Simulation summary

r2SCAN + SOC predicts that conduction electrons in NaTa3N5 in Cmcm, no. 63 (remark: The undoped crystal's own electrons and holes change the coefficient by 10 μV/K or more up to 10²¹ per cm³ at 300 K, up to 10²¹ at 600 K and up to 10²¹ at 900 K, and the second set's often at heavier doping and lower temperature too. Those values, of which some even have their sign reversed, hang on the overlap, and on giving electrons and holes the same relaxation time. r2SCAN can close a real gap. HSE06 gives these bands no gap) has a Seebeck coefficient α for a doping density of 1e+18/cm³ at 600 K of 9 uV/K, a Seebeck coefficient α for a doping density of 1e+19/cm³ at 600 K of 9 uV/K, a Seebeck coefficient α for a doping density of 1e+20/cm³ at 600 K of 10 uV/K and a Seebeck coefficient α for a doping density of 1e+21/cm³ at 600 K of 15 uV/K.

r2SCAN gives the 121Sb Mössbauer spectrum of Ca2Rh4Ge3Sb in P-4m2 a Sb IS vs. InSb of 1.80 mm/s, a quadrupolar coupling constant at the Sb nucleus of 7.57 mm/s, an electric field gradient V_zz at Sb of -17.3 ×10²¹ V/m² and a quadrupole asymmetry parameter for antimony of 0.00.

r2SCAN predicts that Rh4PtIn5 in P4/mmm has a B_0 of 170 GPa.

HSE06 + SOC gives HgAs2 in P-3m1, no. 164 an intrinsic electrical conductivity in the a direction divided by the relaxation time at 300 K of 0.017 ×10¹⁸ per Ω m s, an intrinsic electrical conductivity in the a direction divided by the relaxation time at 600 K of 0.60 ×10¹⁸ per Ω m s, an intrinsic electrical conductivity in the a direction divided by the relaxation time at 900 K of 2.5 ×10¹⁸ per Ω m s, a ratio of c-axis electrical conductivity to relaxation time at 300 K without doping of 0.036 ×10¹⁸ per Ω m s, a ratio of c-axis electrical conductivity to relaxation time at 600 K without doping of 1.2 ×10¹⁸ per Ω m s and a ratio of c-axis electrical conductivity to relaxation time at 900 K without doping of 4.8 ×10¹⁸ per Ω m s.

LAK gives RbLi2SeCl in I4mm, no. 107 a V/N of 23.9 Å³ per atom.

r2SCAN with HSE06 band edges gives the point defect Ta_Li in lithiowodginite (LiTa3O8) (in the growth that favours it most) (remark: further charges may be stable) an E_form (E_F at midgap) of -5.36 eV.

r2SCAN predicts that CaAu in Cmcm, no. 63 has an average Bader volume of Ca of 14.7 Å^3 and an average Bader volume of Au of 35.7 Å^3.

MACE-MPA-0 (machine-learned potential) gives cadmium metaniobate in P-31m, no. 162 a V/N of 13.5 Å³ per atom.

r2SCAN gives Ba2YHO3 in P4/nmm, no. 129 a first-neighbor distance r(Y–O) of 2.17 angstrom, a first-neighbor distance r(Ba–O) of 2.50 angstrom and a first-neighbor distance r(Y–H) of 2.58 angstrom.

MACE-MPA-0 (machine-learned potential) gives Si2S3O in C2, no. 5 a B_0 of 32 GPa.

r2SCAN with HSE06 band edges predicts that the V–Cd2SeTe (110) interface (remark: this method failed a lab check: a barrier's change between two contacts on one III–V crystal; this method failed a lab check: a barrier's change between two nitrides or other such compounds on Si or Ge) has a φ_Bn of -0.36 eV and a φ_Bp of 1.46 eV.

HSE06 gives Ge_Al–Y_Al in wurtzite aluminum nitride (remark: the host may rearrange around Ge_Al–Y_Al(-1)) a binding energy E_b for (Ge_Al–Y_Al)^{-1} from Ge_Al^{-1} + Y_Al^{0} (> 0 is attractive) of 0.37 eV.

r2SCAN predicts that La2Pd3InSi4 in P-4m2 has an In NQCC (absolute value) of 130 MHz and an In NQR frequency ν_NQR (highest line) of 21.7 MHz.

r2SCAN+rVV10 gives AuSb2F12 in P-1, no. 2 an electron density-of-states effective mass of 26 m₀, an electron effective density of states (Nc) at 300 K of 3.4e+21 per cm³, a gap to the next-higher conduction band in the same spin channel of 1.63 eV, a m*_DOS,h of 22 m₀, a valence band effective density of states N_v at 300 K of 2.6e+21 per cm³ and an E(VB) − E(VB−1) in the spin channel of the valence-band maximum of 0.20 eV.

LDA gives In3AlSbAs3 in Cm, no. 8 (remark: doubtful: it includes the strain energy of another functional's geometry) an E_form of -0.20 eV per atom.

HSE06 predicts that MgMnV4O12 in C2 has a largest sphere-integrated Mn moment magnitude of 4.16 μ_B.

r2SCAN gives AuTi3S6 in R-3, no. 148 an average interband ε₂ between 800 and 2500 nm of 12.

a hydrogen-like model (on r2SCAN+rVV10's band mass) predicts that the point defect Ag_i in AgCuZnSiTe4 in I-4, no. 82 (remark: a hydrogen-like estimate) has a donor level below the CBM (HSE06) of 0.01 eV and a HSE06 energy separation between the deepest defect level and the nearest band edge of 0.01 eV.

r2SCAN + SOC gives Pd8Ag in I4/mmm a spin part of the magnetisation of 0.19 T.

r2SCAN+U gives UVO5 in Pbcm, no. 57 a calculated E_g^dir of 1.07 eV.

r2SCAN predicts that the (20-1) face of tantalum diarsenide in C2/m, no. 12 has a γ_surf of 1.18 J/m^2.

r2SCAN with HSE06 band edges predicts that Nd on Na's site in K5Na3Mo4O16 in P1 (site 1a at 0.72 0.38 0.59, in the growth that favours it most) (remark: further charges may be stable) has an E_form (E_F at midgap) of -0.97 eV.

r2SCAN predicts that the (11-20) surface of TiRu2OsAl2 in P-3m1 has an E_ad (intact N2, r2SCAN) of -1.65 eV.

r2SCAN predicts that Sc2NpO6 in P42/mnm, no. 136 has a modulus of rigidity (G) of 73.1 GPa, a tensile modulus of 192 GPa, a Poisson's ratio of 0.31, a mass density of 6.12 g/cc, a bulk modulus −V(∂P/∂V) of 161 GPa and a universal anisotropic index of 1.7.

Experiment gives MgMoO4 (C2/m) an optical gap of 4.97 eV (the energy at which the edge's Urbach tails converge, from 100 to 500 K, by optical absorption, on a single crystal) and a band gap of 4.97 eV (single crystal, optical absorption edge). HSE06 predicts that wolframite-type MgMoO4 in P2/c has a calculated E_g^dir of 3.95 eV and a calculated SOC-corrected band gap of 3.95 eV.

r2SCAN predicts that ThAg2P2 in P-3m1 (at 600 K) has a median mean free path of heat-carrying phonons of 11 nm, a median phonon group velocity (heat-carrying modes) of 2.0 km s⁻¹ and a thermal-conductivity-weighted median phonon lifetime of 5.1 ps.

r2SCAN gives gallium tantalate in Pna21, no. 33 (at 600 K) a lattice thermal conductivity of 2.6 W/(m K), a κ_lat without phonon-isotope scattering of 2.6 W/(m K), a lattice thermal conductivity of a polycrystal with 100 nm grains of 2.2 W/(m K), a thermal diffusivity α (lattice only) of 0.71 mm²/s, a volumetric specific heat at constant volume of 3.57 MJ/(m³ K) and a heat-capacity-weighted anharmonic linewidth-to-frequency ratio in percent of 5.4.

r2SCAN gives Al5N2PAs2 in R3m, no. 160 a lowest optical phonon frequency at Γ (imaginary shown as negative) of 58.24 1/cm.

r2SCAN+rVV10 with HSE06 band edges gives Cs2Se3 (110) covered by Na2PtO2 (011) a valence-band offset (Na2PtO2 minus Cs2Se3) of 0.457 eV and a conduction-band offset (Na2PtO2 minus Cs2Se3) of 2.01 eV.

r2SCAN gives Cr3GaC in Pm-3m, no. 221 a Cr 3d projected DOS at the Fermi level (states/eV per Cr atom) of 0.66, a Ga 4s projected DOS at the Fermi level (states/eV per Ga atom) of 0.00, a Ga 4p projected DOS at the Fermi level (states/eV per Ga atom) of 0.007 and a C 2p projected DOS at the Fermi level (states/eV per C atom) of 0.022.

r2SCAN gives YMg2Zn9 in R-3m, no. 166 an Y 4d projected DOS at the Fermi level (states/eV per Y atom) of 1.04 and a Zn 3d projected DOS at the Fermi level (states/eV per Zn atom) of 0.009.

r2SCAN+rVV10 gives RbLiCu2Cl4 in I222 a hole effective mass along [010] of 1.1 m₀, a hole mass parallel to the c-axis of 1.5 m₀ and a hole effective mass along the a axis of 1.9 m₀.